Task: estimate the r²SCAN result for Mo6WNb2 (C2/m).
Answer: energy above the ground-state hull 19 meV per atom, atomization energy per atom 6.14 eV atom⁻¹, DOS at the Fermi level 0.48 per eV per atom, bare Sommerfeld coefficient 10.17 mJ/(mol K²), mass density 10.82 g/cm3 and DFT+SOC formation energy -0.066 eV atom⁻¹

Task: estimate the r²SCAN result for Ta2Mo2C3 (C2/m).
Answer: isochoric heat capacity CV at T = 50 K 25.2 J/(mol K), isochoric heat capacity CV at T = 100 K 65.1 J/(mol K), isochoric heat capacity CV at T = 200 K 105.0 J/(mol K), isochoric heat capacity CV at T = 298 K 130.2 J/(mol K), isochoric heat capacity CV at T = 600 K 160.3 J/(mol K) and isochoric heat capacity CV at T = 1000 K 169.4 J/(mol K)

Q: What does r2SCAN+U, quasi-harmonic to first order, at constant pressure, with the electrons' part, if any give for Mn3CaO4 (Pm-3m)?
A: The r2SCAN+U isobaric heat capacity at 300 K is 176.0 J/(mol K).

Task: estimate the r²SCAN result for Cu3SbSe3 (Pnma).
Answer: isochoric heat capacity CV at T = 50 K 78.4 J/(mol K), isochoric heat capacity CV at T = 100 K 131.6 J/(mol K), isochoric heat capacity CV at T = 200 K 161.0 J/(mol K), isochoric heat capacity CV at T = 298 K 168.7 J/(mol K), isochoric heat capacity CV at T = 600 K 172.9 J/(mol K) and isochoric heat capacity CV at T = 1000 K 174.3 J/(mol K)

Task: estimate the r²SCAN result for Ir3NiLa2Si4 (P-4m2).
Answer: energy above the ground-state hull 53 meV per atom, atomization energy per atom 6.24 eV atom⁻¹, DOS at the Fermi level 0.59 per eV per atom, bare Sommerfeld coefficient 13.9 mJ/(mol K²), mass density 9.78 g/cm3 and DFT+SOC formation energy -0.984 eV atom⁻¹

Task: estimate the r²SCAN result for GdNbO4 (P2/c).
Answer: isochoric heat capacity CV at T = 50 K 16.8 J/(mol K), isochoric heat capacity CV at T = 100 K 48.0 J/(mol K), isochoric heat capacity CV at T = 200 K 91.8 J/(mol K), isochoric heat capacity CV at T = 298 K 114.6 J/(mol K), isochoric heat capacity CV at T = 600 K 138.6 J/(mol K) and isochoric heat capacity CV at T = 1000 K 145.2 J/(mol K)

Task: estimate the r²SCAN result for Ti6FeSb2 (P-62m).
Answer: energy above the ground-state hull 42 meV per atom, atomization energy per atom 4.60 eV atom⁻¹, DOS at the Fermi level 0.84 per eV per atom, bare Sommerfeld coefficient 17.91 mJ/(mol K²), mass density 6.22 g/cm3 and DFT+SOC formation energy -0.389 eV atom⁻¹

Task: estimate the r²SCAN result for CuNi2Mn (P4/mmm).
Answer: energy above the ground-state hull 41 meV per atom, atomization energy per atom 4.24 eV atom⁻¹, DOS at the Fermi level 0.72 per eV per atom, bare Sommerfeld coefficient 6.76 mJ/(mol K²) and mass density 8.56 g/cm3

Task: estimate the PBEsol, harmonic, at constant volume result for SnGaV4C2 (P-6m2).
Answer: PBEsol harmonic phonon heat capacity CV at 298 K 158.4 J/(mol K)

Task: estimate the r2SCAN+rVV10, harmonic, at constant volume result for zinc(II) chloride (ZnCl2) (P-3m1).
Answer: r2SCAN harmonic phonon heat capacity at 298 K 70.2 J/(mol K)
As measured, ZnCl2 (phase not stated) has a heat capacity of 71.339 J/(mol K) (298 K, from polynomial fit against temperature).

Q: What does PBEsol+DMFT give for Ni4Rh (I4/mmm) (-2% (001) biaxial strain)?
A: The electronic specific heat coefficient is 56.90 mJ/(mol K²).

Q: What does PBEsol+DMFT give for InCo2Sc (Fm-3m)?
A: The electronic specific heat coefficient is 2.992 mJ/(mol K²).

Task: estimate the r²SCAN result for Al9Co4Zr11 (Cmmm).
Answer: energy above the ground-state hull 30 meV per atom, atomization energy per atom 5.23 eV atom⁻¹, DOS at the Fermi level 0.47 per eV per atom, bare Sommerfeld coefficient 26.9 mJ/(mol K²) and mass density 5.69 g/cm3

Q: What does r²SCAN give for AgIn5Ga2 (Cmcm)?
A: The energy above the ground-state hull is 79 meV per atom, the atomization energy per atom is 2.51 eV atom⁻¹, the DOS at the Fermi level is 0.40 per eV per atom, the bare Sommerfeld coefficient is 7.52 mJ/(mol K²) and the mass density is 7.29 g/cm3.

Task: estimate the r²SCAN result for A15 AlMo3.
Answer: constant-pressure heat capacity at 300 K 91.6 J/(mol K), specific heat c at T = 300 K 0.291 J g⁻¹ K⁻¹ and electronic specific heat Cel 1.2 J/(mol K)

Task: estimate the r²SCAN result for tetragonal Cu3YBa2O6.
Answer: isochoric heat capacity CV at T = 50 K 60 J/(mol K), isochoric heat capacity CV at T = 100 K 137 J/(mol K), isochoric heat capacity CV at T = 200 K 220 J/(mol K), isochoric heat capacity CV at T = 298 K 254 J/(mol K), isochoric heat capacity CV at T = 600 K 286 J/(mol K) and isochoric heat capacity CV at T = 1000 K 294 J/(mol K)

Q: What does r2SCAN+rVV10 give for CrCoS2 (P-4m2)?
A: The energy above the ground-state hull is 213 meV per atom, the atomization energy per atom is 4.34 eV atom⁻¹, the DOS at the Fermi level is 0.24 per eV per atom, the bare Sommerfeld coefficient is 2.28 mJ/(mol K²) and the mass density is 4.06 g/cm3.

Q: What does PBEsol+DMFT give for Ag2Nb (P6/mmm)?
A: The electronic specific heat coefficient is 2.220 mJ/(mol K²).

Q: What does r²SCAN give for Cu2SrBaS2F2 (P4mm)?
A: The S_vib(50 K) is 36.0 J/(mol K), the S_vib(100 K) is 101.6 J/(mol K), the S_vib(200 K) is 206.4 J/(mol K), the S_vib(298 K) is 278.4 J/(mol K), the S_vib(600 K) is 412.8 J/(mol K) and the S_vib(1000 K) is 513.6 J/(mol K).

Task: estimate the PBEsol+DMFT result for PbTi3 (P63/mmc).
Answer: electronic specific heat coefficient 16.280 mJ/(mol K²)

Task: estimate the r²SCAN result for DyPdZn (P-62m).
Answer: energy above the ground-state hull 12 meV per atom, DOS at the Fermi level 0.69 per eV per atom, bare Sommerfeld coefficient 4.86 mJ/(mol K²) and mass density 9.60 g/cm3

Q: What does r²SCAN give for CaSc2Mg (P4mm)?
A: The energy above the ground-state hull is 102 meV per atom, the atomization energy per atom is 2.91 eV atom⁻¹, the DOS at the Fermi level is 0.80 per eV per atom, the bare Sommerfeld coefficient is 7.56 mJ/(mol K²) and the mass density is 2.30 g/cm3.

Task: estimate the r2SCAN+rVV10 result for MgSnTe2 (P3m1).
Answer: S_vib(50 K) 36.4 J/(mol K), S_vib(100 K) 80.8 J/(mol K), S_vib(200 K) 140.0 J/(mol K), S_vib(298 K) 177.6 J/(mol K), S_vib(600 K) 246.0 J/(mol K) and S_vib(1000 K) 296.4 J/(mol K)

Q: What does r²SCAN give for SnIr4Y2Ge3 (P-4m2)?
A: The energy above the ground-state hull is 80 meV per atom, the atomization energy per atom is 5.93 eV atom⁻¹, the DOS at the Fermi level is 0.45 per eV per atom, the bare Sommerfeld coefficient is 10.5 mJ/(mol K²), the mass density is 11.55 g/cm3 and the DFT+SOC formation energy is -0.751 eV atom⁻¹.

Q: What does PBEsol+DMFT give for YNi4Si6 (I-42m)?
A: The electronic specific heat coefficient is 9.87 mJ/(mol K²).

Task: estimate the r²SCAN result for Sn2RhSc6 (P-62m).
Answer: energy above the ground-state hull 32 meV per atom, atomization energy per atom 4.68 eV atom⁻¹, DOS at the Fermi level 0.65 per eV per atom, bare Sommerfeld coefficient 13.77 mJ/(mol K²), mass density 5.02 g/cm3 and DFT+SOC formation energy -0.669 eV atom⁻¹

Q: What does r²SCAN give for PtAl alloyed with Sb at 1 of 12 Al positions (remark: it fails the test of stability)?
A: The (V_compound − V_elements)/V_elements is -8.19 %, the enthalpy of formation is -0.997 eV/atom and the energy with respect to the most stable combination of other phases is 0.064 eV/atom.

Task: estimate the PBEsol+DMFT result for Fe3Mn (P63/mmc).
Answer: electronic specific heat coefficient 16.724 mJ/(mol K²)

Task: estimate the PBEsol+DMFT result for MoP (Cmcm) (on the lattice of CrP).
Answer: electronic specific heat coefficient 2.328 mJ/(mol K²)
When MoP (P-6m2) is measured, the Sommerfeld coefficient is 2.38 mJ/(mol K²) (from the heat capacity, on a single crystal).

Q: What does GGA-PBEsol give for Hf2N2S (P-3m1)?
A: The lowest Γ-point phonon frequency excluding acoustic modes (imaginary reported as negative) is 120.5 cm⁻¹, the average linear thermal expansion coefficient at 300 K is 6.558 ×10⁻⁶ K⁻¹, the α⊥c(300 K) is 5.040 ×10⁻⁶ K⁻¹, the linear expansion coefficient α∥c at 300 K is 9.594 ×10⁻⁶ K⁻¹, the mode-averaged Grüneisen parameter at T = 300 K is 1.517 and the Cp at 300 K is 98.40 J/(mol K).

Q: What does PBEsol+DMFT give for TiVAs2 (Pmc21)?
A: The electronic specific heat coefficient is 16.844 mJ/(mol K²).

Q: What does r²SCAN give for Ga2Ag (P4/mmm)?
A: The energy above the ground-state hull is 54 meV per atom, the atomization energy per atom is 2.80 eV atom⁻¹, the DOS at the Fermi level is 0.31 per eV per atom, the bare Sommerfeld coefficient is 2.16 mJ/(mol K²) and the mass density is 7.63 g/cm3.